Computed values

GeSb4Zn3 in #121, neutral antimony-on-zinc antisite (site 1 of 2), 32-atom simulation cell | GGA-PBEsol | density of states N(E) averaged over approximately E_F ± 0.4 eV: 0.367 states/eV per atom
CaCuScTe2Se in Cmcm, holes | HSE06+SOC | (PF/τ)_max (300 K): 4.4 ×10¹⁰ W/(m K² s) | (PF/τ)_max (600 K): 14 ×10¹⁰ W/(m K² s) | (PF/τ)_max (900 K): 25 ×10¹⁰ W/(m K² s)
ZrO(C2O4) in Cccm | r²SCAN+rVV10 | magnetic moment per atom: 0.00 μB/atom
Cd4F6O in #137, at a temperature of 300 K | r²SCAN | lattice thermal conductivity: 3.2 W/(m·K) | phonon thermal conductivity of the isotopically pure crystal: 3.2 W/(m·K) | κ_lat (grain size 100 nm): 2.4 W/(m·K) | lattice component of thermal diffusivity: 1.2 mm²/s | volumetric heat capacity at constant volume: 2.65 MJ/(m³ K) | heat-capacity-weighted anharmonic linewidth (% of frequency): 5.6
DyHoNa2S4 in #10 | r²SCAN | effective mass of holes in the a direction: 0.75 m0 | m*_h,b: 0.76 m0 | hole effective mass perpendicular to the ab plane: 2.8 m0
Au3Ca5 in #140 | r²SCAN+rVV10 | volumetric mass density: 6.02 g/cm3 | energy above the lowest-energy combination of other phases: -4 meV per atom | crystal binding energy relative to isolated atoms: 3.49 eV/atom | Fermi-level density of states: 0.55 per eV per atom
amorphous gallium-sulfur (26 at.% Ga and 74 at.% S) | r²SCAN+rVV10 (remark: a learned potential made the glass) | harmonic lattice specific heat C_V at 100 K: 0.307 J g⁻¹ K⁻¹ | harmonic lattice specific heat C_V at 150 K: 0.404 J g⁻¹ K⁻¹ | harmonic lattice specific heat C_V at 200 K: 0.465 J g⁻¹ K⁻¹ | harmonic lattice specific heat C_V at 250 K: 0.503 J g⁻¹ K⁻¹ | harmonic lattice specific heat C_V at 300 K: 0.527 J g⁻¹ K⁻¹ | harmonic lattice specific heat C_V at 400 K: 0.555 J g⁻¹ K⁻¹
AgCu3Cr4O12 in Im-3 | r²SCAN+U | formation energy from the elements: -1.50 eV/atom
As3Se6Tb in #11, hydrogen in an interstitial position | the study of a defect (r²SCAN+rVV10, against HSE06's band edges) | defect formation energy of interstitial hydrogen in the +1 charge state for E_F at the top of the valence band: 0.81 eV | defect formation enthalpy at mid-gap E_F under the growth conditions most favourable to the defect: 1.27 eV
Al2GaV3Zn6 in #12, ε_biax = -1.5% in the (001) plane | SOGGA11 | density of states N(E) averaged over approximately E_F ± 0.4 eV: 0.445 states/eV per atom | energy relative to the unstrained structure: 5.177 meV per atom | ⟨σ_∥⟩ (tension positive): -3.614 GPa
Ca3Cu2P4Zn2 in #164 | r²SCAN | F_vib(50 K): 36 meV per atom | F_vib(100 K): 34 meV per atom | F_vib(200 K): 18 meV per atom | F_vib(298 K): -8 meV per atom | F_vib(600 K): -129 meV per atom | F_vib(1000 K): -349 meV per atom
CoMo in #123 | optB88-vdW | density of states N(E) averaged over approximately E_F ± 0.2 eV: 0.673 states/eV per atom | mean magnitude of the group velocity on the Fermi surface: 5.181 10⁵ m/s
Ba2Cu3S5 in Cmmm, +3% biaxial strain in the (001) plane, other dimensions held | GGA-PBEsol | average nearest-neighbor distance ⟨d_NN⟩: 2.445 Å | shortest S nearest-neighbour distance: 2.219 Å | maximum first-shell S–neighbour separation r_max: 2.503 Å
BiS2Sc in #1 | r²SCAN+rVV10 | maximum phonon frequency: 383 cm⁻¹ | ω_LO,max at Γ: 383 cm⁻¹
ordered Hf2.5Zr0.5C2 in #12 | r²SCAN | bulk modulus B: 178 GPa
AuNb2Ta2 in #12 | r²SCAN | volume: 17.9 Å³ per atom
ZrNbC2 in R-3m, interstitial B | r²SCAN | B–host binding energy for a single guest atom: -2.10 eV | relaxation volume Ω_rel of an interstitial boron atom: 7.7 Å³ | M_tot(host cell + one B atom) − M_tot(host cell): 0.00 Bohr magnetons
bismuthinite (bismuth trisulfide) in #62, ε_biax = +3% in the (100) plane | r²SCAN+rVV10 | CBM effective mass: 0.45 m0; vs lab value: Bi2S3 (Pnma): electron mass 0.76 m_e (polycrystal, 3.4e+19 carriers per cm³, 295 K)
Tl3Fe2Br8 in P1 | HSE06 | calculated direct band gap: 1.72 eV | calculated electronic band gap E_g with SOC included: 1.68 eV
Li2MnSe4Sn in #82, ε_biax = -1.5% in the (001) plane | GGA-PBEsol | calculated bandgap energy: 1.00 eV; vs lab value: unstrained Li2MnSe4Sn (orthorhombic): band gap 2.03 eV
B3Cu2Ir4 in #38 | r²SCAN | volume: 11.2 Å³ per atom
Rh9Ta2Zn in #123 | r²SCAN | ρλ product along the least favorable axis: 15.7 ×10⁻¹⁶ Ω m²
CuLa3S7Si in #173 | r²SCAN | La RMS displacement per axis at 0 K: 0.036 Å | Cu RMS displacement per axis at 0 K: 0.049 Å | Si RMS displacement per axis at 0 K: 0.047 Å | S RMS displacement per axis at 0 K: 0.052 Å
InMg2Sc in #38 | r²SCAN | Im ε_inter at ħω = 3 eV: 13 | Im ε_inter at ħω = 5 eV: 5.4
InLa2NSr in #123 | r²SCAN+rVV10 | unscreened Drude ħω_p: 1.99 eV | lowest plasmon energy: 10.65 eV | percentage of solar radiation absorbed by an opaque slab: 54 % | T_vis of a 10 nm film: 31 % | spectral width of the indefinite-permittivity range: 0.00 eV | interband ε_2 averaged over 800–2500 nm: 17
K2NaO9Ta3 in #164, ε_biax = -2.4% in the (0001) plane | HSE06 | calculated minimum direct energy gap: 3.846 eV | energy relative to the unstrained structure: 17.78 meV per atom | ⟨σ_∥⟩ (tension positive): -9.425 GPa
CLa2N6Si4 in #62 | r²SCAN | average Bader volume of La: 18.7 Å³ | average Bader volume of Si: 3.6 Å³ | average Bader volume of C: 18.2 Å³ | average Bader volume of N: 15.2 Å³
Cu3Au-type Ir3Ti, ε_biax = +2% in the (111) plane | PBEsol+DMFT | maximum PM-phase persistent d-shell moment: 0.059 Bohr magnetons | largest instantaneous d-shell moment m_inst: 1.563 Bohr magnetons | effective mass enhancement: 1.016
ordered Mo0.5W0.5N2 in #187 | r²SCAN | volume: 9.5 Å³ per atom
Ge4Ir3La2Ti in #115 | r²SCAN | average Bader volume of La: 20.7 Å³ | average Bader volume of Ti: 11.7 Å³ | average Bader volume of Ir: 23.6 Å³ | average Bader volume of Ge: 17.0 Å³
β-manganese(II) tetraborate, at a temperature of 600 K | r²SCAN+U | lattice thermal conductivity: 10 W/(m·K) | phonon thermal conductivity of the isotopically pure crystal: 11 W/(m·K) | κ_lat (grain size 100 nm): 7.5 W/(m·K) | lattice component of thermal diffusivity: 2.5 mm²/s | volumetric heat capacity at constant volume: 4.24 MJ/(m³ K) | heat-capacity-weighted anharmonic linewidth (% of frequency): 2.0
Mg2OSc2Si2 in #139 | GGA-PBEsol (remark: without LO-TO splitting) | highest phonon wavenumber at q = 0 (without LO–TO splitting): 533 cm⁻¹